Q: What does SevenNet-l3i5 (machine-learned potential) give for tetragonal Ba4SbTe2I (space group No. 139)?
A: The lowest optical phonon frequency at Γ (imaginary shown as negative) is 24.14 cm-1.

Q: What does r²SCAN give for cubic Cs2RbScF6 (space group No. 225)?
A: The formation energy relative to the convex hull is 0.0 meV per atom, the cohesive energy per atom is 4.71 eV/atom and the calculated density is 4.12 g/cm^3.

Task: estimate the r²SCAN result for tetragonal VSbO4 (space group No. 109).
Answer: √⟨u_c²⟩ of V at 298 K 0.053 Å, rms vibrational amplitude of vanadium in a direction perpendicular to c at 298 K 0.058 Å, √⟨u_c²⟩ of Sb at 298 K 0.050 Å, rms vibrational amplitude of antimony in a direction perpendicular to c at 298 K 0.051 Å, √⟨u_c²⟩ of O at 298 K 0.064 Å and rms vibrational amplitude of oxygen in a direction perpendicular to c at 298 K 0.073 Å

Task: estimate the r²SCAN result for La2HfN2S2 (space group I4/mmm).
Answer: frequency of the strongest IR mode 47 cm-1, intensity of the strongest IR band 4975 km/mol, total integrated IR intensity 11879 km/mol and highest polar LO phonon frequency 663 cm-1

Q: What does r²SCAN give for orthorhombic ScCoSn (space group No. 62)?
A: The K0 is 88 GPa.

Task: estimate the r²SCAN result for Hf2IrAl8 (space group P4/mmm).
Answer: magnetic moment 0.00 μB/atom

Task: estimate the r²SCAN result for tetragonal BeHg3S4 (space group No. 121) (remark: without LO-TO splitting).
Answer: highest phonon wavenumber at q = 0 (without LO–TO splitting) 490 cm-1

Q: What does r²SCAN give for orthorhombic Zn2SnGeN4 (space group No. 31)?
A: The max. EO coefficient rij is 1.08 pm/V, the largest product of the cubed refractive index and the Pockels coefficient is 17.4 pm/V and the maximum electro-optic figure of merit n³r/ε (ε along the field) is 1.48 pm/V.

Task: estimate the r2SCAN+rVV10 result for a-In19Sn11Se70 (remark: a learned potential made the glass).
Answer: mass density (ρ) 5.175 g/cm^3, elastic modulus (E) 25.044 GPa, average atomic coordination 3.159, avg. bond length 2.636 Å and formation energy per atom (E_form) -0.340 eV/atom

Q: What does r²SCAN give for MnCoRhGe (space group F-43m)?
A: The minimum cobalt–germanium bond distance d_min is 2.55 Å, the minimum manganese–cobalt bond distance d_min is 2.55 Å and the minimum manganese–rhodium bond distance d_min is 2.55 Å.

Task: estimate the GGA-PBEsol result for monoclinic Cu2CdGeSe3Te (space group No. 8).
Answer: Voigt–Reuss–Hill shear modulus 23.14 GPa, Young's modulus E in the Hill approximation 61.76 GPa, Poisson's ratio from the Hill-averaged bulk and shear moduli 0.335, longitudinal sound velocity vl (polycrystalline) 3.978 km s⁻¹, aggregate shear-wave velocity VS 1.984 km s⁻¹ and Debye characteristic temperature from elastic data 230.1 K

Task: estimate the r²SCAN result for Na2OsO4 (space group P-62m).
Answer: VB1–VB2 splitting 0.00 eV

Q: What does r²SCAN give for rhombohedral CaPdF6 (space group No. 148)?
A: The stiffness coefficient c15 is -10.1 GPa.

Q: What does r2SCAN+rVV10 give for La4CSe2S (space group P2/m)?
A: The intraband plasma frequency is 2.82 eV, the Fermi-surface rms average of vF is 4.75 ×10⁵ m/s, the ρ0λ product is 31.8 ×10⁻¹⁶ Ω m², the minimum unscreened plasma frequency is 2.57 eV, the ħω_p (max) is 3.13 eV and the figure of merit ρλ along the optimal transport axis is 26.2 ×10⁻¹⁶ Ω m².

In the lab, unstrained InGaZnO4 (R-3m) shows a band gap of 3.27 eV (powder, optical gap).
Q: What does evGW0@PBEsol give for InGaZnO4 (space group R3m) (+1.5% shear strain between [0001] and [11-20])?
A: The computed smallest valence-to-conduction band gap at the same k-point is 3.183 eV.

Q: What does HSE give for tetragonal TbAgTe2 (space group No. 113) (remark: 4f levels left out)?
A: The computed energy band gap is 1.49 eV.

Q: What does r2SCAN+rVV10 give for monoclinic CaCuMnTe3 (space group No. 11) (300 K)?
A: The frequency at 50% cumulative lattice thermal conductivity is 31 cm-1 and the frequency at 90% cumulative lattice thermal conductivity is 78 cm-1.

Task: estimate the rVV10 result for monoclinic C2H6Hg (space group No. 14) (P = 2 GPa) (remark: doubtful).
Answer: hole conductivity effective mass (directional harmonic mean) 1.607 m_0

Q: What does GGA-PBEsol give for a (110)-oriented inverse Heusler Fe2CoSi surface (space group No. 216)?
A: The work function is 4.95 eV.

In the lab, GaSe (2H epsilon layered hexagonal, P-6m2) shows a smallest direct gap of 2.02 eV (300 K, optical absorption). In the lab, GaSe (phase not stated) shows a band gap of 2.09 eV (298 K).
Task: estimate the HSE result for monoclinic GaSe (space group No. 12).
Answer: computed Eg (direct) 2.24 eV and computed E_gap with SO coupling 1.45 eV

Q: What does r2SCAN+rVV10 give for a (101)-oriented tetragonal TlCl2 surface (space group No. 88) (outermost layer TlCl, subsurface Cl, from the bulk band edges)?
A: The surface electron affinity χ is 4.63 eV.

Task: estimate the MACE-MPA-0 (machine-learned potential) result for tetragonal HfZrMoNi (space group No. 99) (remark: without LO-TO splitting).
Answer: highest phonon wavenumber at q = 0 (without LO–TO splitting) 199 cm-1

Task: estimate the r²SCAN result for Cs2Sb2STe2Se (space group P1) (on the lattice of Rb2Sb2STe2Se).
Answer: lowest optical phonon frequency at Γ (imaginary shown as negative) 16.11 cm-1, average ε∞ 6.248 and direction-averaged n(0) 2.500

Q: What does r2SCAN with HSE06 band edges give for magnesium on the aluminum site in orthorhombic Ca2Al2Sn2O9 (space group No. 60) (growth conditions giving the lowest defect formation energy)?
A: The defect formation energy with EF halfway between the VBM and CBM is 1.43 eV.

Q: What does HSE06+BSE give for rhombohedral KNa2LaI6 (space group No. 146) (remark: doubtful)?
A: The EB of the lowest-lying direct exciton is 1.374 eV, the lowest bright exciton energy is 3.274 eV and the BSE refractive index at 589 nm is 2.014.

Task: estimate the GGA-PBEsol result for orthorhombic In5GaAs4Sb2 (space group No. 21).
Answer: Voigt–Reuss–Hill shear modulus 24.76 GPa, Young's modulus E in the Hill approximation 64.12 GPa, largest normal-mode wavenumber at the simulation cell's Brillouin-zone center 224.4 cm-1, Poisson's ratio from the Hill-averaged bulk and shear moduli 0.295, Vickers hardness (empirical model) 3.739 GPa and longitudinal sound velocity vl (polycrystalline) 3.892 km s⁻¹

Task: estimate the HSE result for triclinic C11H14BrNO2 (space group No. 2).
Answer: computed energy band gap 4.69 eV

Q: What does AM05 give for delafossite PdCoO2 (space group No. 166)?
A: The DOS within ~0.2 eV of EF is 0.204 states/eV per atom and the mean magnitude of the group velocity on the Fermi surface is 4.209 10⁵ m/s.

Task: estimate the PBE0 result for Si on Hf's site next to Ta on Hf's site in HfZrO4 (space group Pc) (an ordered alloy).
Answer: (2+/1+) level relative to the valence band maximum 1.16 eV and (1+/1−) level relative to the valence band maximum 5.19 eV

Task: estimate the PET-OMAD-S (machine-learned potential) result for triclinic ZnIn3AsSe4 (space group No. 1) (P1-ordered, unlike-pair fraction 39%).
Answer: formation energy per atom -0.47 eV/atom

Q: What does r²SCAN give for Sr4Rh2Zn3 (space group C2/m)?
A: The hyperbolic bandwidth is 0.00 eV and the mean imaginary part of the interband dielectric function from 800 to 2500 nm is 30.

Task: estimate the r²SCAN result for rhombohedral YAg3S3 (space group No. 148).
Answer: average QTAIM charge of Ag 0.40 e, average QTAIM charge of Y 2.04 e and average QTAIM charge of S -1.08 e